DFT results

According to r2SCAN, La2InGa (Fm-3m, no. 225) has a calculated band-gap energy of 0.00 eV. According to HSE06, Au3VSe4 (P-43m, no. 215) (+1.5% biaxial strain parallel to (110)) has an atomic volume of 28.2 Å^3/atom. At the r2SCAN level, Ga2GeO4 (Ama2, no. 40) shows a hull distance of 124 meV/atom, an atomization energy per atom of 4.75 eV/atom and a mass density of 4.46 g/cc. At the r2SCAN level, LaCo2Ga2B (P4/mmm, no. 123) shows a B-site Vzz of 1.77 ×10²¹ V/m², an EFG asymmetry parameter η at the B site of 0.00, a magnitude of e²qQ/h at the B site of 1.74 MHz and a highest-frequency B NQR line of 0.868 MHz. At the r2SCAN level, RbCdAsO4 (P2_1/m, no. 11) shows a m* of holes at 3° from the a-axis of 6.6 m₀, a b-axis hole effective mass of 10 m₀ and an effective mass of holes at 3° to the ab-plane normal of 36 m₀. According to AM05, 3R-InSe (remark: it relaxed far from the starting structure) has a unit cell dimension a of 4.021 Å and a c of 39.522 Å. In the lab, InSe (R3m) shows a = 4.002, c = 24.961 Å (gamma polytype, rhombohedral, X-ray diffraction). At the r2SCAN level, V3CrB4 (Pmm2) shows a calculated band-gap energy of 0.00 eV. According to LDA, Hf2CrMn3 (R-3m, no. 166) (remark: doubtful) has a density of electronic states g(E) within roughly 0.2 eV on either side of the Fermi level of 0.975 states/eV per atom, a DOS spin polarization near EF of 31.71 % and a maximum local spin moment of 1.175 μ_B. At the PBEsol level, rhombohedral LaNiO3 shows a mass density of 7.46 g/cc, a formation energy with respect to competing phases of -58 meV/atom and a D(EF) of 0.38 per eV per atom. When it is measured, the density is 7.219 g/cm³ (rhombohedral). At the r2SCAN+rVV10 level, PtS2 (P2_1/c, no. 14) shows a unit cell dimension a of 4.003 Å, a cell length b of 5.418 Å, a c of 5.528 Å, a mass density of 7.356 g/cc, an average nearest-neighbor distance of 2.184 Å and a β angle of the conventional unit cell of 102.6 deg. Measurements on PtS2 (hexagonal, P-3m1) find a density of 7.66 g/cm³ (powder). At the r2SCAN level, Ba2Pd6AuBi (R-3) shows an interband ε2 at 3 eV of 8.7 and an interband ε2 at 5 eV of 5.3. According to r2SCAN, YPt5Ge2 (Immm, no. 71) has a mean atoms-in-molecules (AIM) basin volume for Y of 15.2 Å³, a mean atoms-in-molecules (AIM) basin volume for Pt of 19.4 Å³ and a mean atoms-in-molecules (AIM) basin volume for Ge of 12.8 Å³.